Simulation summary

tetragonal ordered Hf0.25Zr0.5Ti0.25O2 (I-4) was studied in CHGNet 0.3.0+D3(BJ) (machine-learned potential), where its mean atomic volume equals 11.1 Å3/atom. rhombohedral Cu5Sc3Y2Ge5 (R3m) was studied in r2SCAN meta-GGA, where its mean atomic volume equals 17.5 Å3/atom. Within r2SCAN meta-GGA, Sm3AgSnS7 (P63) is found to have a mean atomic volume of 22.5 Å3/atom. trigonal Mg3Lu (P3m1) was studied in r2SCAN meta-GGA, where its mean atomic volume equals 24.3 Å3/atom. trigonal HgCs4TeF4 (P3m1) was studied in rev-vdW-DF2, where its mean atomic volume equals 30.0 Å3/atom. Within HSEsol, rhombohedral Au3CsS2 (R-3m) is found to have a mean atomic volume of 32.7 Å3/atom. Measurements on Au3CsS2 (P-3m1) find a volume of 28.11 Å³/atom (diffraction). Within r2SCAN meta-GGA, orthorhombic Nb2LaCsO7 (Pmc21) is found to have a mean atomic volume of 15.6 Å3/atom. In the lab, Nb2LaCsO7 (P4/mmm) shows a volume of 15.49 Å³/atom (296 K, diffraction). rhombohedral GaBAs2 (R3m) (under biaxial strain of -1.5% in the (0001) plane) was studied in MACE-MPA-0+D3(BJ) (machine-learned potential), where its mean atomic volume equals 17.7 Å3/atom. tetragonal SnTiSr2O6 (P4/mmm) (-0.5% strain applied along the [100] axis) was studied in MACE-MPA-0 (machine-learned potential), where its mean atomic volume equals 13.0 Å3/atom. Within MS2, cubic GaRh3Y (Pm-3m) is found to have a mean atomic volume of 18.3 Å3/atom. Within r2SCAN meta-GGA, hexagonal NbKSe2 (P63/mmc) is found to have a mean atomic volume of 22.9 Å3/atom. In experiments on NbKSe2 (P63/mmc), the volume is 22.34 Å³/atom (diffraction). orthorhombic ZnK2Si2O6 (C2221) was studied in DFT-LDA, where its mean atomic volume equals 13.5 Å3/atom. In experiments on it, the volume is 14.29 Å³/atom (293 K, diffraction). zircon-type lanthanum orthophosphate was studied in r2SCAN meta-GGA, where its mean atomic volume equals 13.8 Å3/atom. In experiments on LaPO4 (P21/c), the volume is 12.79 Å³/atom (diffraction). cubic SnAuZnLi (F-43m) was studied in DFT (PBEsol), where its mean atomic volume equals 17.2 Å3/atom. orthorhombic ordered Sr0.5Ca0.5TiO3 (Ama2) was studied in r2SCAN meta-GGA, where its mean atomic volume equals 11.6 Å3/atom. rhombohedral Cs4P2O7 (R3m) was studied in r2SCAN meta-GGA, where its mean atomic volume equals 22.2 Å3/atom.